Simulation summary

AM05 predicts that Y2LiSi2 (space group No. 127) has a density of electronic states g(E) within roughly 0.2 eV on either side of the Fermi level of 0.562 states/eV per atom. HSE06 hybrid DFT gives HfTaNbCu (space group No. 216) a density of electronic states g(E) within roughly 0.2 eV on either side of the Fermi level of 0.660 states/eV per atom, a ⟨vF⟩ of 4.266 10⁵ m/s, a G_VRH of 57.73 GPa, a modulus of elasticity (Hill average) of 154.3 GPa, a c11 of 210.3 GPa and a c12 of 130.4 GPa. DFT-LDA predicts that a thin film exposing the (110) face of Ir2Co2NiAl5 (~8 Å thick ({101} of the parent tetragonal lattice), outermost Al replaced by Si) has a density of electronic states g(E) within roughly 0.2 eV on either side of the Fermi level of 0.506 states/eV per atom. DFT-LDA gives ZrCoSn (space group No. 189) (remark: doubtful: the average over energy may be far from the value at the Fermi level itself, and can even change the other way) a density of electronic states g(E) within roughly 0.2 eV on either side of the Fermi level of 0.354 states/eV per atom. vdW-DF2 gives Ti2PdNi3Al2 (space group No. 156) (-2% strain applied along the [1-100] axis) a density of electronic states g(E) within roughly 0.2 eV on either side of the Fermi level of 0.737 states/eV per atom. r2SCAN+rVV10 gives BaCaCuIn (space group No. 160) a density of electronic states g(E) within roughly 0.2 eV on either side of the Fermi level of 0.690 states/eV per atom and a ⟨vF⟩ of 3.648 10⁵ m/s. GGA-PBEsol gives Cu3InSnBi (space group R3) (remark: doubtful) a density of electronic states g(E) within roughly 0.2 eV on either side of the Fermi level of 0.460 states/eV per atom. GGA-PBEsol predicts that RhHf (space group Pm-3m) has a density of electronic states g(E) within roughly 0.2 eV on either side of the Fermi level of 0.898 states/eV per atom and a ⟨vF⟩ of 5.640 10⁵ m/s. BEEF-vdW predicts that the MoP(110) surface (space group No. 109) (7.9 Å slab) has a density of electronic states g(E) within roughly 0.2 eV on either side of the Fermi level of 0.852 states/eV per atom. r2SCAN meta-GGA predicts that antiperovskite Lu3AlC (using the Lu3TlC cell parameters) has a density of electronic states g(E) within roughly 0.2 eV on either side of the Fermi level of 0.122 states/eV per atom. r2SCAN meta-GGA gives PbWF6 (space group R-3) a density of electronic states g(E) within roughly 0.2 eV on either side of the Fermi level of 1.790 states/eV per atom, a c11 of 8.52 GPa, a c12 of 20.58 GPa, a c13 of 14.23 GPa, a c33 of 30.35 GPa and a c44 of 8.91 GPa. vdW-DF-cx gives Pb2TeSe6 (space group No. 12) (remark: doubtful) a density of electronic states g(E) within roughly 0.2 eV on either side of the Fermi level of 0.196 states/eV per atom. r2SCAN+rVV10 predicts that MAX-phase V2GaC has a density of electronic states g(E) within roughly 0.2 eV on either side of the Fermi level of 0.564 states/eV per atom. MS2 gives Ir7Hg (space group Fm-3m) a density of electronic states g(E) within roughly 0.2 eV on either side of the Fermi level of 0.997 states/eV per atom. GGA-PBEsol predicts that Sr3Fe2O5 (space group No. 65) has a density of electronic states g(E) within roughly 0.2 eV on either side of the Fermi level of 0.468 states/eV per atom, a spin polarization near the Fermi level of -68.76 % and a maximum site-projected spin moment of 2.614 μ_B. Experiment gives Sr3Fe2O5 (Immm) an ordered moment of 2.76 μB (for Fe, at 1.4 K, by neutron diffraction, on a powder). optPBE-vdW predicts that Mn2Pt3Ni2 (space group No. 8) has a density of electronic states g(E) within roughly 0.2 eV on either side of the Fermi level of 1.226 states/eV per atom, a spin polarization near the Fermi level of -17.65 % and a maximum site-projected spin moment of 3.590 μ_B. DFT-LDA gives Ta2TiSi2C5 (space group No. 156) (pressure: 20 GPa) a density of electronic states g(E) within roughly 0.2 eV on either side of the Fermi level of 0.376 states/eV per atom. PBEsol+SOC gives NbPtSe2Te2 (space group No. 164) a density of electronic states g(E) within roughly 0.2 eV on either side of the Fermi level of 0.465 states/eV per atom. mBEEF predicts that ZnAu2Sn (space group Fm-3m) has a density of electronic states g(E) within roughly 0.2 eV on either side of the Fermi level of 0.366 states/eV per atom and a ⟨vF⟩ of 11.56 10⁵ m/s. DFT-LDA gives YCuC (space group No. 131) a density of electronic states g(E) within roughly 0.2 eV on either side of the Fermi level of 0.307 states/eV per atom. r2SCAN meta-GGA predicts that O3-NaNiO2 (space group No. 166) has a density of electronic states g(E) within roughly 0.2 eV on either side of the Fermi level of 0.527 states/eV per atom, a ⟨vF⟩ of 1.345 10⁵ m/s, a spin polarization near the Fermi level of 100 % and a maximum site-projected spin moment of 0.946 μ_B. As measured, NaNiO2 (monoclinic Jahn-Teller distorted layered structure, C2/m) has an ordered moment of 1 μB (powder, for Ni, neutron diffraction). r2SCAN meta-GGA gives Au4Zn2Al (space group I4/mmm) (+2.4% biaxial strain in the (001) plane) a density of electronic states g(E) within roughly 0.2 eV on either side of the Fermi level of 0.287 states/eV per atom and an avg. in-plane stress (+ = tension) of 1.137 GPa. r2SCAN+SOC gives NiAs-type ScTe (+1.5% strain applied along the [11-20] axis) a density of electronic states g(E) within roughly 0.2 eV on either side of the Fermi level of 0.787 states/eV per atom, a strain energy of 1.391 meV atom⁻¹ and an applied uniaxial stress (σ > 0 for tension) of 0.898 GPa. HSE06+D3(BJ) predicts that sudovikovite (PtSe2) (shear strain of +3.38% between the [1-100] and [11-20] directions) has a density of electronic states g(E) within roughly 0.2 eV on either side of the Fermi level of 0.067 states/eV per atom. OFR2 predicts that CrB-type YSi (+1.6% strain along [100], no Poisson relaxation) has a density of electronic states g(E) within roughly 0.2 eV on either side of the Fermi level of 0.504 states/eV per atom, a ⟨vF⟩ of 4.526 10⁵ m/s, a strain energy of 2.572 meV atom⁻¹ and an applied uniaxial stress (σ > 0 for tension) of 2.676 GPa. SCAN gives HfTaSnS6 (space group No. 156) a density of electronic states g(E) within roughly 0.2 eV on either side of the Fermi level of 0.254 states/eV per atom. TPSS gives Ni2Ga2Al (space group No. 164) a density of electronic states g(E) within roughly 0.2 eV on either side of the Fermi level of 0.275 states/eV per atom. BEEF-vdW predicts that ZrTi4Ir (space group No. 12) has a density of electronic states g(E) within roughly 0.2 eV on either side of the Fermi level of 1.252 states/eV per atom. PBEsol+D3(BJ) gives Sr2CaAl (space group No. 99) a density of electronic states g(E) within roughly 0.2 eV on either side of the Fermi level of 1.049 states/eV per atom and a ⟨vF⟩ of 2.958 10⁵ m/s. OFR2 predicts that Mn5Si (space group No. 65) (pressure: 4 GPa) has a density of electronic states g(E) within roughly 0.2 eV on either side of the Fermi level of 1.093 states/eV per atom, a spin polarization near the Fermi level of 38.14 % and a maximum site-projected spin moment of 2.215 μ_B. rVV10 gives Ge2STe3 (space group No. 8) ((001)-plane biaxial strain: -0.8%) a density of electronic states g(E) within roughly 0.2 eV on either side of the Fermi level of 0.433 states/eV per atom, a strain energy of 0.712 meV atom⁻¹ and an avg. in-plane stress (+ = tension) of -0.449 GPa. HSE06 hybrid DFT gives Heusler TiCu2Al a density of electronic states g(E) within roughly 0.2 eV on either side of the Fermi level of 0.325 states/eV per atom and a ⟨vF⟩ of 6.672 10⁵ m/s.